HSE06+SOC predicts that free carriers (electrons) in ZrTi₂Ni₄Sb₄ [I-42m, tetragonal] has a (S²σ/τ)_max at T = 300 K of 11 ×10¹⁰ W/(m K² s), a (S²σ/τ)_max at T = 600 K of 31 ×10¹⁰ W/(m K² s) and a (S²σ/τ)_max at T = 900 K of 56 ×10¹⁰ W/(m K² s).

DFT-r2SCAN predicts that Y₂Ni₆Ge₃ [P-62m, hexagonal] has a plasma energy ħω_p of 3.05 eV, a r.m.s. Fermi speed of 3.05 ×10⁵ m/s, a product of resistivity and mean free path of 18.4 ×10⁻¹⁶ Ω m², a minimum plasma frequency of 2.95 eV, an ωp,max of 3.10 eV and a ρλ along the most favorable axis of 16.4 ×10⁻¹⁶ Ω m².

r²SCAN with HSE06 band edges predicts that the Oᵢ defect in MgHf₂O₅ [Cmcm, orthorhombic] has a number of unpaired electrons per defect of charge +2 of 0.00, a number of unpaired electrons per defect of charge +1 of 1, a number of unpaired electrons per defect of charge 0 of 0.00, a number of unpaired electrons per defect of charge -1 of 1 and a number of unpaired electrons per defect of charge -2 of 0.00.

BEEF-vdW gives osmium digermanide [C2/m, monoclinic] a volume of 16.2 Å³ per atom.

r²SCAN+rVV10 predicts that Na₂Y₂NpS₆ [C2/m, monoclinic] has an energy above the convex hull of 34 meV atom⁻¹, a cohesive energy of the solid of 5.16 eV/atom, a density ρ of 4.04 g/cm³ and a SOC-corrected formation energy of -2.038 eV/atom.

r²SCAN+SOC predicts that Rb6(PF6)F6 [R-3] has an anisotropy constant K of 0.029 MJ/m³ and an anisotropy energy E_ani of 0.013 meV per magnetic atom.

DFT-r2SCAN predicts that Nb₃Mo₂Au [P4/mmm, tetragonal] has a small-sphere absorption in water over the 400–700 nm range of 10 μm²/μm³ and a small-sphere absorption in water over the 700–1350 nm range of 3.2 μm²/μm³.

DFT-r2SCAN gives BiTiTaO6 [P-31c] a volume of 13.0 Å³ per atom.

DFT-r2SCAN predicts that Y5Ru2Bi [I4/mcm] has a Bi quadrupolar coupling magnitude of 7.86 MHz and a frequency of the uppermost Bi NQR line of 1.31 MHz.

DFT-r2SCAN predicts that Ba₃Tm₂O₅Cl₂ [I4/mmm, tetragonal] has an electron effective mass m* of 0.57 m0.

DFT-r2SCAN gives SrAuAl [P-6m2, hexagonal] a density of states at the Fermi level of 0.58 per eV per atom.

DFT-HSE06 predicts that In(SH)S [Pmn2₁, orthorhombic] has a calculated Eg of 1.91 eV.

DFT-HSE06 gives BaCdF4 [Cmc21] a calculated smallest direct gap of 6.298 eV.

r²SCAN+rVV10 with HSE06 band edges gives Pmn21 Ag3AsS4(010) on Cmc21 Rb2Se3(110) a valence band offset of Ag₃AsS₄ with respect to Rb₂Se₃ of -0.559 eV and a conduction band offset of Ag₃AsS₄ with respect to Rb₂Se₃ of -0.514 eV.

r²SCAN+rVV10 predicts that HoI₂Br [C2/m, monoclinic] has a hole effective mass mh* at 4° to the [101] axis of 0.57 m0, a hole effective mass mh* at 5° to the [10−1] axis of 1.9 m0 and a m*h,b of 1.9 m0.

r²SCAN+rVV10 gives tetragonal WSi₂(001) on a monoclinic Y₂SiO₅(10-1) substrate a d_min (film–substrate) of 1.76 Å and an interface dipole of 0.53 eV.

DFT-r2SCAN gives La₂MnO₂Se₂ [Cmc2₁, orthorhombic] a specific heat at constant volume at 298 K of 0.302 kJ/(kg K).

rVV10 gives ZrTiSnS₆ [P3m1, trigonal] (in the unit cell of ZrTiSnSe₆) a frequency of the lowest Γ-point optical mode (negative values denote imaginary frequencies) of -132.5 cm⁻¹.

DFT-r2SCAN gives sodium pyrosulfate [P-1, triclinic] a Fröhlich coupling constant α for electrons of 3.73, a polaron binding energy for electrons of 183 meV, a polaron mass for electrons of 1.3 m0, a Fröhlich α (holes) of 13.0 and a ⟨ħω_LO⟩ of 47 meV.

HSE06+BSE predicts that barium hexafluorosilicate [R-3m, rhombohedral] has a binding energy of the lowest zero-momentum exciton of 1.652 eV and a BSE refractive index at 589 nm of 1.526.

DFT-HSE06 predicts that Ga₄P₂AsSb [P-4m2, tetragonal] (in the unit cell of In₄P₂AsSb) has a calculated Eg of 0.00 eV.

DFT-r2SCAN predicts that SrLa₂Ga₆ [P6/mmm, hexagonal] has a ΔEf of -0.74 eV/atom.

DFT-HSE06 gives MgSiAs2 [Pna21] a calculated Eg of 2.08 eV. Experiment gives MgSiAs2 (I-42d) a band gap of 1.83 eV.

DFT-r2SCAN predicts that YScCu₂ [P4/mmm, tetragonal] has a spectral width of the indefinite-permittivity range of 0.00 eV and an interband ε2 averaged over 800–2500 nm of 33.